La3AuIn2Se8 (lanthanum gold indium selenide) (I-42d, No. 122); HSE; computed lowest direct bandgap 2.46 eV
InGaSe3 (indium gallium selenide) (P61, No. 169); r²SCAN+rVV10; computed lowest direct bandgap 1.87 eV
K2NiF4-type Sr2ZrO4; HSE; computed lowest direct bandgap 4.95 eV
CsAuPaTe3 (cesium gold protactinium telluride) (Cmcm, No. 63); r²SCAN+rVV10; computed lowest direct bandgap 0.78 eV; computed fundamental gap including spin–orbit effects 0.62 eV
CoSn(PO4)2 (P21/m, No. 11); HSE; computed lowest direct bandgap 3.58 eV; computed fundamental gap including spin–orbit effects 3.55 eV
Cs2Ge2Te5 (C2/c, No. 15); HSE; computed lowest direct bandgap 1.69 eV
C4H5N3 (Cmc21); HSE; computed lowest direct bandgap 6.05 eV; computed fundamental gap including spin–orbit effects 6.01 eV
Y(NH3)5(BH4)3 (P63, No. 173); HSE; computed lowest direct bandgap 6.57 eV; computed fundamental gap including spin–orbit effects 6.44 eV
SrPd2F8 (strontium palladium fluoride) (C2/m, No. 12); HSE; computed lowest direct bandgap 3.27 eV
Ca2AcSbO6 (Pc, No. 7); HSE; computed lowest direct bandgap 5.73 eV; computed fundamental gap including spin–orbit effects 5.47 eV; computed spin-orbit-corrected direct band-gap energy 5.69 eV
Er2Au5F21 (erbium gold fluoride) (P-1, No. 2); r²SCAN (remark: 4f levels left out); computed lowest direct bandgap 2.32 eV; computed fundamental gap including spin–orbit effects 2.19 eV; computed spin-orbit-corrected direct band-gap energy 2.19 eV
Ge4Te3Se (P2/c, No. 13); HSE; computed lowest direct bandgap 0.67 eV; computed fundamental gap including spin–orbit effects 0.55 eV; computed spin-orbit-corrected direct band-gap energy 0.60 eV
bismuth orthoborate (P2/c, No. 13); HSE; computed lowest direct bandgap 4.02 eV; computed fundamental gap including spin–orbit effects 3.22 eV; computed spin-orbit-corrected direct band-gap energy 3.35 eV
Na3H2F (C2/c, No. 15); HSE; computed lowest direct bandgap 5.48 eV; computed fundamental gap including spin–orbit effects 5.21 eV
TiSnGeO6 (P-31c); HSE; computed lowest direct bandgap 4.39 eV; computed fundamental gap including spin–orbit effects 4.09 eV; computed spin-orbit-corrected direct band-gap energy 4.39 eV
C13H10Cl2N2O (P-1, No. 2); r²SCAN+rVV10; computed lowest direct bandgap 2.74 eV
calcium chromate(VI) (Cmcm, No. 63); HSE; computed lowest direct bandgap 4.18 eV; computed fundamental gap including spin–orbit effects 4.18 eV
chalcopyrite silver gallium diselenide (I-42d, No. 122); HSE; computed lowest direct bandgap 1.39 eV [measured: band gap 1.83 eV]
zirconium nickel stannide half-Heusler; PBE+D3; computed lowest direct bandgap 0.90 eV [measured: smallest direct gap 1.0 eV (half-Heusler, single crystal, optical reflectivity with Kramers-Kronig analysis)]
CsKZnH4 (cesium potassium zinc hydride) (Cmcm, No. 63); HSE; computed lowest direct bandgap 4.47 eV; computed fundamental gap including spin–orbit effects 4.47 eV
calcite lutetium orthoborate; GW (G0W0 from r²SCAN); computed lowest direct bandgap 8.37 eV; Z(VBM) 0.80; QP renormalization factor Z_CBM 0.86; computed fundamental gap including spin–orbit effects 7.93 eV; computed spin-orbit-corrected direct band-gap energy 8.26 eV
Tl3BiSc2Se6 (thallium bismuth scandium selenide) (C2/m, No. 12); HSE; computed lowest direct bandgap 1.79 eV; computed fundamental gap including spin–orbit effects 0.50 eV; computed spin-orbit-corrected direct band-gap energy 1.26 eV
GaTiTaO6 (gallium titanium tantalum oxide) (P42nm, No. 102); HSE; computed lowest direct bandgap 3.51 eV
MgBeSe2 (I-42d); GW (G0W0 from r²SCAN); computed lowest direct bandgap 4.54 eV; Z(VBM) 0.80; QP renormalization factor Z_CBM 0.83; computed fundamental gap including spin–orbit effects 4.43 eV; computed spin-orbit-corrected direct band-gap energy 4.43 eV
C10H24Cl3CuN (P-1, No. 2); HSE; computed lowest direct bandgap 3.14 eV
Cu2ZnSiTe2S2 (C2, No. 5); HSE; computed lowest direct bandgap 1.78 eV; computed fundamental gap including spin–orbit effects 1.67 eV
CsCuZrS3 (cesium copper zirconium sulfide) (Cmcm, No. 63); rev-vdW-DF2; computed lowest direct bandgap 0.64 eV [measured: band gap 1.42 eV (diffuse reflectance)]
Tl3UNp3S8 (R-3m); HSE; computed lowest direct bandgap 1.42 eV
LiY2CrO6 (lithium yttrium chromium oxide) (P21/c, No. 14); HSE; computed lowest direct bandgap 2.16 eV
C10H10ClNO (P21, No. 4); HSE; computed lowest direct bandgap 2.97 eV; computed fundamental gap including spin–orbit effects 2.88 eV
Cs3RbCl4 (cesium rubidium chloride) (Cmmm, No. 65); HSE; computed lowest direct bandgap 6.24 eV; computed fundamental gap including spin–orbit effects 6.13 eV
caesium antimonide (P63/mmc, No. 194); HSE; computed lowest direct bandgap 0.84 eV; computed fundamental gap including spin–orbit effects 0.56 eV; computed spin-orbit-corrected direct band-gap energy 0.76 eV [measured: Cs3Sb (alloy, Fd-3m): band gap 1.6 eV (300 K)]